{"formula": "BaCaCs4H8", "sg": "Cmmm", "xc": "an estimate of Ce³⁺'s light (r2SCAN+U ΔSCF and a learned potential's force constants)", "estimated Ce³⁺ Stokes shift [eV]": 0.35, "est. emission FWHM per band (Ce³⁺ doublet, 300 K) [meV]": 335}
{"formula": "Al5La9Se21", "sg": "R3", "xc": "an estimate of Ce³⁺'s light (PBEsol ΔSCF and a learned potential's force constants)", "estimated Ce³⁺ Stokes shift [eV]": 0.22, "est. emission FWHM per band (Ce³⁺ doublet, 300 K) [meV]": 180}
{"formula": "O8Sr3Ta2", "sg": "C2/c", "xc": "an estimate of Ce³⁺'s light (r2SCAN+U ΔSCF and a learned potential's force constants)", "estimated Ce³⁺ Stokes shift [eV]": 0.49, "est. emission FWHM per band (Ce³⁺ doublet, 300 K) [meV]": 292}